r2SCAN meta-GGA predicts that Y2Au4Al in R-3m has a plasma frequency of 3.85 eV, a rms Fermi velocity of 5.27 ×10⁵ m/s, a resistivity times mean free path of 20.2 ×10⁻¹⁶ Ω m², a lowest plasma frequency of 3.31 eV, a highest plasma frequency of 4.10 eV and a resistivity times mean free path along best axis of 19.1 ×10⁻¹⁶ Ω m².
r2SCAN+rVV10 predicts that orthorhombic Cu3Sn (100) on a cubic Be2C (111) substrate has a shortest distance across of 2.17 Å and an interface dipole of 1.28 eV.
rVV10 predicts that VWS2Te2 in P3m1 has a density of states within about 0.2 eV of the Fermi level of 0.339 states/eV per atom, a spin polarisation near the Fermi level of -70.69 %, a shear modulus (Hill average) of 22.73 GPa, a Young's modulus (Hill average) of 58.48 GPa, an elastic constant C11 of 144.7 GPa and an elastic constant C12 of 36.70 GPa.
r2SCAN meta-GGA gives IrAuSb4 in P21/c a colour CIELAB (L*) of 81, a colour CIELAB (a*) of -1, a colour CIELAB (b*) of 4 and a colour CIELAB (C*) of 4.
r2SCAN+rVV10 predicts that WMoTeSe3 in P3m1 has a bulk modulus of 48 GPa.
r2SCAN meta-GGA gives CdZn3Sb8(11-3) in C2 (remark: may be polar) a surface energy of 0.43 J/m².
r2SCAN meta-GGA predicts that MgHf3Rh4 in R-3m has a states at the Fermi level per eV per atom of its element (Hf 5d) of 0.58 and a states at the Fermi level per eV per atom of its element (Rh 4d) of 0.72.
r2SCAN+SOC predicts that free holes in Sr4Cu2O7 in P21/c (remark: The undoped crystal's own electrons and holes change the coefficient by 10 μV/K or more up to 10¹⁹ per cm³ at 900 K, and the second set's often at heavier doping and lower temperature too. Those values hang on the gap, and on giving electrons and holes the same relaxation time. r2SCAN usually makes a gap too narrow) has a Seebeck coefficient at 300 K (doping 1e+18 per cm³) of 603 μV/K, a Seebeck coefficient at 300 K (doping 1e+19 per cm³) of 406 μV/K and a Seebeck coefficient at 300 K (doping 1e+20 per cm³) of 218 μV/K.
r2SCAN meta-GGA predicts that Zn2Pt3O8 in C2/m has an electron Frohlich coupling of 1.33, an electron polaron binding of 62 meV, an electron polaron mass of 1.3 m_e, a hole Frohlich coupling of 1.68, a hole polaron binding of 78 meV and a hole polaron mass of 2.2 m_e.
HSE06 hybrid DFT gives the (11-20) surface of Mg2NiO3 in P-3m1 (6.0 Å film) a net moment of 0.33 μB per atom.
r2SCAN meta-GGA predicts that Ca2AgIn in Fm-3m has an energy of formation of -0.41 eV per atom.
r2SCAN+rVV10 predicts that a dilute Ni solute in Ti3Te4 in C2/m (remark: it replaces Ti) has a heat of solution at saturation of 0.88 eV, a change of volume of -7.4 Å³ per solute atom and a solute moment of -0.9 μB.
r2SCAN meta-GGA predicts that Ti2RuB2 in P4/mbm has an electrons per atom (filled shells, Ti 3d) of 2.8, a band centre from the Fermi level (filled shells, Ti 3d) of -2.66 eV, an electrons per atom (filled shells, Ru 4d) of 7.2, a band centre from the Fermi level (filled shells, Ru 4d) of -3.27 eV, an electrons per atom (filled shells, B 2p) of 2.7 and a band centre from the Fermi level (filled shells, B 2p) of -3.55 eV.
When CaCO3 (R-3c) is measured, the volume is 12.20 Å³/atom (diffraction). HSE06 hybrid DFT gives calcite (calcium carbonate) a volume of 12.4 Å³ per atom.
r2SCAN+U gives CaMnAl2O6 in Cmcm a net moment of 0.00 μB per atom.
an optimally tuned hybrid gives NaCl-type lithium hydride (at the r2SCAN geometry) a calculated least direct gap of 5.12 eV.